DFT results

| formula | symmetry | system | functional | remark | result | measured |
|---|---|---|---|---|---|---|
| ordered Hg0.5Zn0.5Te | I-42d | - | DFT-LDA | doubtful: the gap is so narrow that the bands may be crossed or inverted | calculated smallest direct gap 0.087 eV | - |
| SrSnNb2O8 | C2/m | - | HSE12s | - | calculated smallest direct gap 6.301 eV; Hill shear modulus 30.47 GPa; E_Hill 77.14 GPa; ν_VRH 0.266; longitudinal sound velocity v_l (polycrystalline) 4.669 km s⁻¹; v_t (polycrystal) 2.636 km s⁻¹ | - |
| AsOF | Pna21 | - | GLLB-SC | - | calculated smallest direct gap 6.757 eV | - |
| dinitrogen oxide | Pnma | - | HSE06+D3 | - | calculated smallest direct gap 7.727 eV; hole effective mass m_h* harmonically averaged over directions 3.720 m_e | - |
| ordered LiMg0.5Cd0.5Sb | P-4m2 | - | DD-r2SCANH | - | calculated smallest direct gap 1.770 eV | - |
| GeSi4C5 | P3m1 | - | GGA-PBEsol | - | calculated smallest direct gap 2.749 eV | - |
| La6UO12 | R-3 | - | HISS | - | calculated smallest direct gap 4.571 eV; hole effective mass m_h* harmonically averaged over directions 3.517 m_e | - |
| ordered LiTa0.5Nb0.5O3 | R3 | - | GW (G0W0@r2SCAN) | - | calculated smallest direct gap 5.328 eV | - |
| Al4N3P | Pm | biaxially strained by +3% in the (001) plane | vdW-DF-cx | - | calculated smallest direct gap 0.639 eV | - |
| BaZnTiSe4 | P4/nbm | - | DD-r2SCANH | - | calculated smallest direct gap 3.529 eV | - |
| B6NP5 | Pmm2 | - | HSE | - | calculated smallest direct gap 1.716 eV; median energy of optical excitations 7.546 eV | - |
| zinc hexafluorostannate | P312 | - | GW (G0W0@PBEsol) | - | calculated smallest direct gap 7.758 eV | - |
| ordered TiPtSn0.5Si0.5 | P-4m2 | with the lattice vectors of Ti2Pt2GeSi | HSE | - | calculated smallest direct gap 1.619 eV | - |
| BiTeF | P3m1 | - | DD-r2SCANH+SOC | - | calculated smallest direct gap 0.854 eV | - |
| BiO2 | C2/c | +2% biaxial strain in the (001) plane | GW (G0W0@r2SCAN) | - | calculated smallest direct gap 2.242 eV | unstrained BiO2 (C2/c): band gap = 2.0 eV (powder) |
| CaZn2O3 | Immm | at 15 GPa | HSE | - | calculated smallest direct gap 4.028 eV | - |
| TaIrSn | F-43m | - | DD-RSH-CAM | - | calculated smallest direct gap 1.962 eV | smallest direct gap = 2.4 eV (powder, diffuse reflectance) |
| lanthanum oxyselenide | P-3m1 | under 1 GPa pressure | HSE | - | calculated smallest direct gap 3.672 eV | - |
| Ga7P4As2Sb | R3m | - | Hartree-Fock+SOC | - | calculated smallest direct gap 5.543 eV | - |
| HfSnO4 | C2/c | biaxially strained by -0.75% in the (100) plane | DD-r2SCANH | - | calculated smallest direct gap 6.080 eV | - |
| C2H2N2O | Pnma | under 4 GPa pressure | B1WC | - | calculated smallest direct gap 5.125 eV | - |
| chalcopyrite AgGaSe2 | I-42d | +2.4% uniaxial strain along [110], other dimensions held | DD-r2SCANH | - | calculated smallest direct gap 1.507 eV | unstrained AgGaSe2 (I-42d): band gap = 1.7 eV (optical absorption edge) |
| ordered Sr0.25Ba0.75TiO3 | Amm2 | - | HSE12 | - | calculated smallest direct gap 3.750 eV | - |
| Ti2Ru3Bi2 | R3m | - | DD-PBE0 | - | calculated smallest direct gap 0.625 eV | - |
| Ag2TeCl6 | R-3 | biaxially strained by +1% in the (11-20) plane | GLLB-SC | - | calculated smallest direct gap 4.297 eV | - |
| Sn3Br2I4 | P-3m1 | under 4 GPa pressure | evGW0@PBEsol | - | calculated smallest direct gap 2.039 eV | - |
| Ca2ZnAsSb | Cmc21 | - | PBEsol+D3 | - | calculated smallest direct gap 0.788 eV | - |
| Na3In3SeS5 | P31m | under 0.5 GPa pressure | GW (G0W0@HSE06) | - | calculated smallest direct gap 3.375 eV | - |